Crystal	Space group	Case	Theory	Remark	Result	experimental value
Sc2WIr5B2	P4/mbm	-	r2SCAN	-	field gradient Vzz (B) -0.56 ×10²¹ V/m²; quadrupole coupling size (B) 0.550 MHz; highest NQR line (B) 0.275 MHz	-
Tl2MgF4	I4/mmm	-	HSE06	-	computed least direct gap 4.74 eV	-
Nb4Rh5As5	I-4	-	r2SCAN	-	energy above hull 17 meV/atom; cohesive energy 5.45 eV/atom; density 8.10 g/cm³	-
Cr2RhN	R3m	-	r2SCAN	-	field gradient Vzz (Rh) -1.38 ×10²¹ V/m²; field gradient's asymmetry (Rh) 0.23; field gradient Vzz (N) 0.34 ×10²¹ V/m²; field gradient's asymmetry (N) 0.93; quadrupole coupling size (N) 0.167 MHz; highest NQR line (N) 0.164 MHz	-
RbTlBr2	P4/mmm	-	r2SCAN+rVV10	-	computed band gap 2.4 eV	-
Rb3La3PuO8	R-3m	-	r2SCAN+U	-	magnetic moment 0.3 μB per atom	-
3R-copper gallium oxide	-	uniaxial strain ∥ [0001]: -0.8%	HSE06	-	computed smallest direct gap 3.893 eV	unstrained CuGaO2 (Pna21): band gap 1.47 eV (powder, diffuse reflectance absorption edge)
Ba3NpF10	Cmcm	-	r2SCAN	has imaginary modes; without LO-TO splitting	highest zone-center phonon 527 cm⁻¹	-
Sc2In2S	R-3m	uniaxial strain ∥ [11-20]: -1%	PBEsol	-	density of states within about 0.2 eV of the Fermi level 0.641 states/eV per atom; energy relative to the unstrained cell 0.584 meV/atom; uniaxial stress, positive in tension -0.794 GPa	-
AlGeO3	P-31m	-	r2SCAN	-	bulk modulus 146 GPa	-
Y6MgZn5	Immm	-	r2SCAN	-	elastic constant (C11) 120 GPa; elastic constant (C12) 42.1 GPa; elastic constant (C13) 20.8 GPa; elastic constant (C22) 89.4 GPa; elastic constant (C23) 48.3 GPa; elastic constant (C33) 115 GPa	-
monoclinic SnNb2O6 (100) with an orthorhombic MgTi2O5 (001) overlayer	-	-	r2SCAN+rVV10 with HSE06 band edges	-	valence offset (film less substrate) -1.24 eV; conduction offset (film less substrate) 0.731 eV	-
LuCuS2	P3m1	for T = 300 K	r2SCAN	-	lattice thermal conductivity (a) 6.0 W/(m K); lattice thermal conductivity (b) 6.0 W/(m K); lattice thermal conductivity (c) 4.4 W/(m K)	-
InSnVCl6	P312	-	HSE06	-	computed least direct gap 1.71 eV; computed band gap with spin-orbit coupling 1.65 eV	-
BaCu2SnSe4	Ama2	(010) surface, ending in Se over Sn, from the bulk band edges	HSE06	-	surface ionization energy 5.8 eV	-
Sc2Pd3Ge2	C2/m	-	r2SCAN	-	elastic constant (C46) 8.6 GPa	-
beta-NbPd3	-	-	r2SCAN	-	states at the Fermi level 0.40 per eV per atom	-
P42/mnm IrO2(101) on P-4m2 AlInAs2(100) [zincblende (110)]	-	-	r2SCAN+rVV10 with HSE06 band edges	this method failed a lab check: a barrier's change between two metals on one substrate	electron barrier 0.88 eV; hole barrier 0.52 eV	-
MoGaB	P-6m2	-	r2SCAN	-	formation energy -0.3 eV per atom	-
NaAgMnTe3	P21/m	-	r2SCAN+rVV10	-	sizes of spin moments (with spin-orbit coupling, Mn) 3.88 μB; net spin moment (with spin-orbit coupling) 3.31 μB per formula unit	-
Zn2SeS	R3m	point defect S(i)	r2SCAN with HSE06 band edges	-	emission width at 300 K (electron capture at charge +1) 0.34 eV	-
Ca4PtO6	R-3c	-	r2SCAN	-	nearest neighbours (Pt–O) 2.03 Å; nearest neighbours (Ca–O) 2.32 Å	-
MgSc3Ni8	Cm	point defect Pd(Ni) (site 1 of 4), site fraction 1/24	HSE06	-	density of states within about 0.4 eV of the Fermi level 0.498 states/eV per atom	-
SmBr2F	R3m	-	r2SCAN+rVV10	-	hole mass (in the ab plane) 3.0 m_e; hole mass (along c) 0.51 m_e	-